Computed values

InGaAl₂O₆ (#8), neutral Ga antisite on the Al site (4-fold site), relative to the pure elements, supercell of 30 atoms; MACE-MPA-0 (machine-learned potential); defect formation energy 2.67 eV
Al₃P₂Sb (#119), +1.6% (001) biaxial strain, out-of-plane dimension fixed; PET-OMat-S+D3(BJ) (machine-learned potential); strain energy 5.755 meV per atom; average in-plane stress (σxx + σyy)/2 (tensile > 0) 2.443 GPa
olivine FePO₄ (#62); r²SCAN+U; mass per unit volume 3.77 g/cc; signed distance to the hull of all other phases (positive above) 9 meV per atom; vs measured: density = 3.672 g/cm³ (heterosite, calculated from X-ray cell)
Pt₂Al₃ (#164); DFT-PBEsol; elastic modulus C33 312.5 GPa; elastic modulus C44 84.83 GPa; νH 0.288; longitudinal sound speed in the polycrystalline material 5.293 km s⁻¹; polycrystalline transverse sound velocity 2.886 km s⁻¹; Debye temperature derived from elastic moduli 381.4 K
ScAuGe (#186), wavelength: 633, thickness: 10; DFT-PBEsol; b* component in CIE L*a*b* color space 0.00; chroma 2; flat-surface solar absorptance 47 %; luminous transmittance in daylight (10 nm film) 15 %; width of the hyperbolic energy window 0.00 eV; reflectance contrast between polarisations at 633 nm 11 points
YbPtP (P-6m2); DFT-r2SCAN; mass per unit volume 11.56 g/cc; signed distance to the hull of all other phases (positive above) 11 meV per atom; cohesive energy Ec 5.06 eV atom⁻¹; density of states at the Fermi level 1.04 per eV per atom
Mo; WC; mean density of states in a window of roughly ±0.4 eV centred on EF 0.635 states/eV per atom
Y3RuAl5 (P-62m); DFT-r2SCAN; magnetic moment 0.00 Bohr magnetons per atom
Pb₂BeF₆ (#15); DFT-HSE06; magnetic moment 0.00 Bohr magnetons per atom
Cs₂TaSbO₆ (#11); DFT-HSE06; calculated minimum direct band gap 4.38 eV
NaVO₃ (#40); DFT-r2SCAN; average volume per atom 14.8 Å³/atom; vs measured: NaVO3 (Cc): volume = 13.74 Å³/atom (diffraction)
NaHg (Cmcm); DFT-r2SCAN; heat of formation -0.27 eV atom⁻¹; vs measured: formation enthalpy = -47.3 kJ/mol (powder, 291 K, calorimetry)
B1 CsH; DFT-PBE; elastic modulus C44 5.75 GPa; νH 0.199; longitudinal sound speed in the polycrystalline material 2.330 km s⁻¹; polycrystalline transverse sound velocity 1.429 km s⁻¹; Debye temperature derived from elastic moduli 146.1 K
Tl₂SrTa₂O₇ (#12); DFT-HSE06; calculated minimum direct band gap 3.66 eV
Ru2VSi (Fm-3m); DFT-r2SCAN (remark: the magnetic order is undecided); highest magnetic moment on any atom 0.94 Bohr magnetons; saturation magnetisation μ_0M_s 0.00 T; absolute spin polarisation at the Fermi level 0.0 %; ferromagnetic stabilization energy relative to the lowest competing magnetic order -3 meV per magnetic atom
NaBiSn2Te4 (C2/m); DFT-r2SCAN; high-frequency relative permittivity 24.22; lowest zone-center optical phonon frequency 26 1/cm; frequency of the highest optical mode at the Γ point (LO–TO splitting included) 147 1/cm; ⟨Z*⟩(Bi) 7.99 e; highest principal index of refraction 5.20
(110) L12 TaCo₃ surface, spin-unpolarized; DFT-PBE; E_surf 3.02 J/m^2
CuZn₂AlS₄ (#82), temperature: 300, bands: hse06, carriers: holes, doping: 19; phonons at Γ and the response to a field (r²SCAN); AMSET input static dielectric constant ε0 8.3; effective energy of the polar optical phonons 41 meV
Cs₃AuC₄ (#166); DFT-HSE06; average volume per atom 31.8 Å³/atom
RbSbSe2 (C2/c); DFT-HSE06; calculated bandgap 2.03 eV
Fe₅Ni₃ (#229); DFT (LDA) (remark: doubtful: it includes the strain energy of another functional's geometry); heat of formation 0.18 eV atom⁻¹
Na₃HoCl₆ (#146); DFT-r2SCAN; mass per unit volume 2.87 g/cc; signed distance to the hull of all other phases (positive above) -8 meV per atom
MgZnSe₂ (#160); DFT-PBEsol; bulk elastic modulus 55 GPa
Na₂HgSnSe₄ (#31); DFT-r2SCAN; calculated bandgap 1.16 eV
La₅Cu₂O₁₀ (#139); DFT-PBE; mass per unit volume 6.44 g/cc; signed distance to the hull of all other phases (positive above) 61 meV per atom; cohesive energy Ec 6.11 eV atom⁻¹; density of states at the Fermi level 0.46 per eV per atom
PdPtGe (#119); DFT-r2SCAN; wavenumber of the lowest-lying optical phonon at the Brillouin zone centre (negative if imaginary) 122.2 1/cm; phonon contribution to the basal-plane electrical resistivity at 300 K 7.800 μΩ·cm; c-axis resistivity due to electron-phonon scattering at 300 K 4.301 μΩ·cm; electron-phonon interaction constant lambda 0.252; electronic mean free path at T = 300 K 22.22 nm
RbBBrF₃ (#31); DFT-r2SCAN; r2SCAN-calculated ε_inf 2.05
KPb4S5 (I4/m); r²SCAN with the coupling to phonons; r2SCAN Sommerfeld coefficient 18.62 mJ/(mol K²)
BaMgPt (Pnma); DFT (LDA); mass per unit volume 8.08 g/cc; density of states at the Fermi level 0.34 per eV per atom
Rh₅Sn₃ (#193); DFT-PBE; mass per unit volume 10.04 g/cc; signed distance to the hull of all other phases (positive above) 110 meV per atom; cohesive energy Ec 5.03 eV atom⁻¹; density of states at the Fermi level 0.80 per eV per atom
Ni3Sn (P63/mmc); DFT-PBEsol; calculated bandgap 0.00 eV; vs measured: band gap = 0 eV (a metal, no gap)
B1 HfC, -3% uniaxial deformation along [001]; DFT-PBEsol; bulk resistivity × MFP, c direction 28.87 10⁻¹⁶ Ω m²; strain energy 19.11 meV per atom; σ_uniaxial (tensile > 0) -17.64 GPa